Calculated properties

Within r²SCAN+U, F3V (P21/c) is found to have a V/N of 12 Å³ per atom. In the lab, F3V (R-3c) shows a volume of 12.95 Å³/atom (diffraction).

CuC6O4N6H4 (C2/m) was studied in HSE06, where its computed lowest direct bandgap equals 3.71 eV.

Within r²SCAN+rVV10, rhombohedral Ga2O3(01-12)/trigonal AlPO4(10-10), lattice match 2 is found to have an interfacial work of separation of 1.17 J m-2, a shortest interfacial contact distance of 1.77 Å and an interface dipole potential step ΔV of -1.38 eV.

Within r²SCAN+rVV10, S2Te2TiW (P3m1) is found to have a lowest ω_opt(Γ) (< 0 if imaginary) of 22.82 cm^-1.

Within r2SCAN, B5F3O7Pb (Cmc21) (for T = 300 K) is found to have a 90% quantile of the κ_L-weighted phonon frequency distribution of 599 cm^-1.

Within r²SCAN+U, with HSE06's ε∞, FeLi4O7Si2 (Cc) is found to have a frequency of the highest optical mode at the Γ point (LO–TO splitting included) of 1072 cm^-1.

K4O4Os (C2/m) was studied in r2SCAN, where its 3p orbital population per K atom (occupied states) equals 5.9, its band center ε_3p − E_VBM of occupied K states equals -14.18 eV, its 5d orbital population per Os atom (occupied states) equals 5.6, its band center ε_5d − E_VBM of occupied Os states equals -3.64 eV, its 2p orbital population per O atom (occupied states) equals 5.0 and its band center ε_2p − E_VBM of occupied O states equals -3.40 eV.

Within PBEsol+DMFT, ordered W0.5Mo0.5N (P3m1) is found to have a highest long-lived on-site d-electron moment in the paramagnetic (PM) phase of 0.123 μ_B, a maximum equal-time d-shell moment of 1.750 μ_B and a mass enhancement m*/m of 1.070.

B1 CaPo was studied in HSE06, where its computed bandgap equals 2.1 eV.

CaPdGa2Ge (I4mm) was studied in HSE06, where its enthalpy of formation equals -0.7 eV per atom.

Within r²SCAN+rVV10 with HSE06 band edges, the point defect Br_Se in PSScSe3 (P-1) (crystallographic site 2i, (x, y, z) = (0.41, 0.26, 0.37)) is found to have a zero-phonon line for hole capture in charge state 0 of 1.21 eV, a relaxation energy for hole capture in charge state 0 of 0.55 eV, a mean phonon energy ħω for hole capture at q = 0 of 19 meV, a lower-bound Huang-Rhys factor for capture of a hole by the defect with charge 0 of 29.4, a classical NMP hole-capture barrier (initial charge state 0) of 0.20 eV and a free-to-bound emission peak (radiative hole capture, initial q = 0) of 0.66 eV.

FeO3Sr (C2/m) was studied in r²SCAN+U, where its distance to the convex hull equals 148 meV atom⁻¹ and its ρ equals 4.42 g/cc. When FeO3Sr (perovskite, Pm-3m) is measured, the density is 5.488 g/cm³ (from unit-cell volume).

Within r2SCAN, Cu2Zr (I4/mmm) is found to have a shortest Cu–Cu distance of 2.60 Å and a shortest Zr–Cu bond length of 2.71 Å.

Within r²SCAN+U, CoCs2F6K (Immm) (remark: without LO-TO splitting) is found to have a highest Γ-point phonon frequency of 513 cm^-1.

SrCa2HgF8 (Pmmm) was studied in r2SCAN, where its distance to the convex hull equals 10 meV atom⁻¹, its atomisation energy per atom equals 4.70 eV per atom, its ρ equals 5.03 g/cc and its ΔH_f (incl. SOC) equals -3.570 eV per atom.

Ag2Se3Si (P21/c) was studied in r²SCAN+SOC (remark: The undoped crystal's own electrons and holes change the coefficient by 10 μV/K or more up to 10¹⁸ per cm³ at 900 K, and the second set's often at heavier doping and lower temperature too. Those values hang on the gap, and on giving electrons and holes the same relaxation time. r2SCAN usually makes a gap too narrow. HSE06 gives these bands a gap of 1.68 eV), where its undoped Seebeck coefficient α at 900 K (scattering rate ∝ DOS) equals -597 uV/K.

Ce2InPd2 (P4/mbm) was studied in r2SCAN, where its 5d orbital population per Ce atom (occupied states) equals 2.2, its DOS-weighted average of E − E_F over occupied Ce 5d states equals -2.35 eV, its 4f orbital population per Ce atom (occupied states) equals 1.1, its DOS-weighted average of E − E_F over occupied Ce 4f states equals -0.35 eV, its 4d orbital population per Pd atom (occupied states) equals 9.2 and its DOS-weighted average of E − E_F over occupied Pd 4d states equals -3.50 eV.

TiAl12 (Im-3) was studied in r2SCAN, where its C11 equals 134 GPa, its C12 equals 59.5 GPa and its C44 equals 21.2 GPa.

MgPt4Y (F-43m) was studied in r2SCAN, where its density of states at the Fermi level equals 0.36 per eV per atom.

Hf2InPd2 (P4/mbm) was studied in r2SCAN, where its 5p orbital population per In atom (occupied states) equals 2.5 and its DOS-weighted average of E − E_F over occupied In 5p states equals -2.92 eV.

Within r²SCAN+rVV10, I6K3Na2Rb (C2/m) is found to have a 4p orbital population per Rb atom (occupied states) of 6.0, a band center ε_4p − E_VBM of occupied Rb states of -9.33 eV, a 3p orbital population per K atom (occupied states) of 6.0, a band center ε_3p − E_VBM of occupied K states of -12.38 eV, a 5p orbital population per I atom (occupied states) of 5.7 and a band center ε_5p − E_VBM of occupied I states of -0.68 eV.

Within HSE06, BaNi3 (R-3m) (+2% uniaxial strain along [0001], other dimensions held) is found to have a computed bandgap of 0.0 eV.

B2MoNi(102) (Pnma) (spin-unpolarized) was studied in r2SCAN, where its E_surf equals 3.0 J m-2.

Within PBEsol, AlGdNi (P-62m) is found to have a ρ (I ∥ a) at 300 K of 78 uOhm cm and an electrical resistivity along the c axis at 300 K of 28 uOhm cm.

Within r²SCAN with HSE06 band edges, Zn on Li's site in Li4Ca2MgSi2N6 (C2/m) (in the growth that favours it most) is found to have a ΔH_f (E_F = E_VBM + E_g/2) of 1.23 eV.

Within r2SCAN, BiS4Sc6 (Cmcm) is found to have a compression modulus of 91 GPa.

Within PBEsol+D3(BJ), Cu3Sr (R-3m) (remark: doubtful: it includes the strain energy of another functional's geometry) is found to have an enthalpy of formation of 0.1 eV per atom.

Within r²SCAN+U, F7Li4Ti (Imm2) is found to have a shortest Li–F bond length of 1.79 Å and a shortest Ti–F bond length of 1.99 Å.

LaCo2BP (I4mm) was studied in r2SCAN, where its ε_2 at 0.5 eV excluding the intraband (Drude) term equals 32, its ε_2 at 0.75 eV excluding the intraband (Drude) term equals 35, its ε_2 at 1 eV excluding the intraband (Drude) term equals 34, its ε_2 at 1.25 eV excluding the intraband (Drude) term equals 27, its ε_2 at 1.5 eV excluding the intraband (Drude) term equals 23 and its ε_2 at 2 eV excluding the intraband (Drude) term equals 21.

Within r2SCAN, monoclinic O2Zr(001) (P21/c) (film 7.8 angstroms in thickness) (remark: doubtful: it includes the strain energy of another functional's geometry) is found to have an E_surf of 1.5 J m-2. Experimentally, O2Zr (monoclinic, P21/c) has a mean surface energy of 2.9 J/m² (surface enthalpy, hydrated surface, averaged over facets, calorimetry on nanoparticles).

chalcopyrite ZnSiP2 (I-42d) (-2% uniaxial strain along [110]) was studied in PBEsol (remark: without LO-TO splitting), where its highest Γ-point phonon frequency equals 490 cm^-1. When unstrained ZnSiP2 (I-42d) is measured, the highest zone-centre phonon is 494 cm⁻¹ (optical phonon spectroscopy).

The (130) surface of CaFe5O7 (Cmcm) (ending in CaO (out of CaO3) over 2 O, 2 Fe, 2 O (out of CaO3), 2 Fe, 2 O, 2 Fe, 2 O, 2 Fe, CaO3, 2 Fe, 2 O, 2 O, 2 Fe, CaO3 and 2 Fe) was studied in r²SCAN+U, where its local moment on the iron atoms nearest the surface equals 3.28 μ_B.